Simulation summary

DFT-r2SCAN predicts that Rb2NaTcF6 (rubidium sodium technetium fluoride) [I4/mmm] has a first-neighbor distance r(Tc–F) of 1.98 Å, a first-neighbor distance r(Na–F) of 2.24 Å and a first-neighbor distance r(Rb–F) of 3.01 Å. DFT-r2SCAN predicts that SbP3O9 [Cc] has a max. k_t² of 8.5 %, a highest longitudinal piezoelectric charge constant of 10.7 pC/N, a maximum longitudinal piezoelectric stress coefficient of 0.84 C m⁻², a highest e31,f of a substrate-clamped film of 0.59 C m⁻², a maximum piezoelectric voltage constant g33 of 114.0 mV m/N and a highest thin-film figure of merit for energy harvesting (e31,f²/ε) of 3.5 GPa. DFT-HSE06 gives HfTiMo2O10 (hafnium titanium molybdenum oxide) [P-1] a V/N of 16.1 Å³/atom. DFT-r2SCAN gives TlBS3 [P2_1/c] an elastic constant C44 of 8.3 GPa, an elastic constant C55 of 13.5 GPa, an elastic constant C66 of 10.5 GPa, an elastic constant C15 of -1.5 GPa, an elastic constant C25 of 3.8 GPa and an elastic constant C35 of -22.1 GPa. DFT-r2SCAN gives La3PdGa10 intermetallic [Pmmm] an imaginary part of the interband dielectric function at 0.5 eV of 39, an imaginary part of the interband dielectric function at 0.75 eV of 37, an imaginary part of the interband dielectric function at 1 eV of 37, an imaginary part of the interband dielectric function at 1.25 eV of 33, an imaginary part of the interband dielectric function at 1.5 eV of 27 and an imaginary part of the interband dielectric function at 2 eV of 22. r2SCAN+U+rVV10 predicts that Cs2MnCl4 [P21/m] has an energy separation to the next valence band of the same spin of 0.22 eV. SevenNet-0 (machine-learned potential) gives NiAgCu2 intermetallic [P2/m] (+1% biaxial strain in the (100) plane) a V/N of 13.3 Å³/atom. DFT-r2SCAN predicts that Hf4FeCo3 intermetallic [I4/mmm] (remark: metallic, and in good metals electrons carry most of the heat) has a K/G of 1.83, a speed of longitudinal sound waves of 4.62 km s⁻¹, a shear sound velocity of 2.60 km s⁻¹, a mean sound speed of 2.89 km s⁻¹, a Debye temperature of 343 K and a minimum phonon thermal conductivity of 0.87 W/m-K. DFT-HSE06 predicts that LiSrCuF6 (lithium strontium copper fluoride) [P312] (+2.25% uniaxial strain along [1-100], other dimensions held) has a frequency of the lowest Γ-point optical mode (negative values denote imaginary frequencies) of 93.62 cm-1. DFT-r2SCAN gives Pt2Cu3Ga [Pmm2] an electronic density of states N(EF) with SO coupling of 0.26 per eV per atom. phonons alone in r2SCAN, at 300 K gives Sc3O4 (scandium oxide) [Pm-3m] (spin-orbit: if heavy) a phonon contribution to the electrical resistivity at 300 K at the r2SCAN level, with any spin-orbit coupling (SOC) correction included of 16.98 micro-ohm cm and an electronic mean free path ℓ at T = 300 K from r²SCAN, with any spin–orbit coupling correction included of 10.4 nm. r2SCAN with HSE06 band edges predicts that substitutional O on the S site (OS) in ε-In2S3 (in the growth that favours it most) (remark: further charges may be stable) has a formation energy E_f of the defect with charge +4 for a Fermi level at the top of the valence band of -0.61 eV, a formation energy E_f of the defect with charge +2 for a Fermi level at the top of the valence band of 0.47 eV and a formation energy E_f of the defect with charge 0 for a Fermi level at the top of the valence band of 0.90 eV. DFT-HSE06 gives ramsdellite TiO2 [Pnma] a V/N of 11.4 Å³/atom. Experimentally, TiO2 (Pnma) has a volume of 11.43 Å³/atom (diffraction). r2SCAN+rVV10 gives DySb3Se6 [P2_1/m] a B0 of 34 GPa. r2SCAN+U predicts that MgTiSn(PO4)3 [R3c] has an electron DOS effective mass of 0.54 m0, an effective DOS Nc (T = 300 K) of 9.9e+18 cm^-3, an energy of the next same-spin conduction band above the lowest conduction band of 0.32 eV, a ΔE from CBM to opposite-spin CBM of 0.00 eV, a hole effective mass of 47 m0 and a hole DOS effective mass of 12 m0. DFT-r2SCAN gives CaNiAs (calcium nickel arsenide) [P6_3/mmc] a size of the As NMR quadrupolar coupling CQ of 7.69 MHz and a highest-frequency As NQR line of 3.84 MHz. DFT-HSE06 gives Ag2MnO2(PO4) [C2/m] a calculated minimum vertical gap between the valence and conduction bands of 0.85 eV. DFT-r2SCAN predicts that Mn2NiZn9 [P-1] has a smallest zinc–zinc separation d_min of 2.58 Å, a first-neighbor distance r(Ni–Zn) of 2.59 Å and a first-neighbor distance r(Mn–Zn) of 2.60 Å. DFT-r2SCAN gives SrNbO3 (strontium niobium oxide) [R-3c] a principal component of the electric field gradient at the strontium site of 1.35 ×10²¹ V/m², a quadrupole asymmetry parameter for strontium of 0.00, a size of the Sr NMR quadrupolar coupling CQ of 9.92 MHz, a highest-frequency Sr NQR line of 1.65 MHz, a principal component of the electric field gradient at the niobium site of 0.35 ×10²¹ V/m² and a quadrupole asymmetry parameter for niobium of 0.00. SevenNet-0 (machine-learned potential) predicts that MoCu2Al intermetallic [P6_3/mmc] has a frequency of the lowest Γ-point optical mode (negative values denote imaginary frequencies) of -85.04 cm-1. DFT-r2SCAN predicts that marcasite-type RuP2 [Pnnm] has an rms atomic displacement of ruthenium per Cartesian direction at 298 K of 0.047 Å and an rms atomic displacement of phosphorus per Cartesian direction at 298 K of 0.057 Å. r2SCAN+rVV10 with HSE06 band edges gives Pnma MoO3(100) on F-43m BP(110) a hole barrier from the film into the substrate of -2.40 eV and an electron barrier from the substrate into the film of -1.15 eV. r2SCAN+rVV10 with HSE06 band edges predicts that a cubic zinc selenide (110)/rhombohedral bismuth telluride (0001) stack has a hole barrier from the film into the substrate of -0.664 eV and an electron barrier from the substrate into the film of 1.42 eV. DFT-HSE06 gives Ba13Nb14O42 (barium niobium oxide) [P-1] a calculated Eg of 0.00 eV. DFT-r2SCAN gives Zn14GaAl intermetallic [P4/mmm] a 400–700 nm absorption cross section per volume of a sphere in water in the small-particle limit of 7.3 μm²/μm³ and a 700–1350 nm absorption cross section per volume of a sphere in water in the small-particle limit of 0.27 μm²/μm³. DFT-r2SCAN predicts that amorphous Fe56B16Si16P12 (remark: a learned potential made the glass) has a density of 6.34 g cm⁻³. GW (G0W0@r2SCAN) predicts that ZnSnAsP [I2_12_12_1] has a calculated Eg of 1.14 eV. r2SCAN+rVV10 gives Tl2Ag2TiSe4 [C222] an energy separation between the two highest valence bands of 0.27 eV. DFT-r2SCAN gives Pd5Pt2Zn4 intermetallic [C2/m] a density of electronic states at εF of 0.35 per eV per atom. PBEsol+DMFT at 600 K with a fixed double counting, paramagnetic predicts that Co2BeB (cobalt beryllium boride) [P-6m2] (double counting: fixed, bands: pbesol, kelvin: 600) has an energy gap from paramagnetic DMFT of 0.0 eV, a m*/m_DFT from DMFT of 1.50, a DMFT electronic specific heat coefficient per formula unit of 10.2 mJ/(mol K²), a DMFT local moment m_loc on long timescales of 0.20 Bohr magnetons and a largest equal-time local moment along one axis in DMFT of 1.39 Bohr magnetons. DFT-r2SCAN predicts that BaPt5Ge2 (barium platinum germanide) [Immm] has an enthalpy of formation of -0.62 eV/atom. DFT-r2SCAN predicts that SrPt3In3 intermetallic [Pmmn] has a ρ × λ (worst axis) of 27.7 ×10⁻¹⁶ Ω m².